DFT results

compound	symmetry	functional	result	experiment
hcp potassium	P6_3/mmc	RPBE	average volume per atom 67.1 A^3/atom	K (Im-3m): volume 72.23 Å³/atom (78 K, diffraction)
zinc-blende beryllium sulfide	F-43m	r²SCAN	calculated minimum direct band gap 6.270 eV	-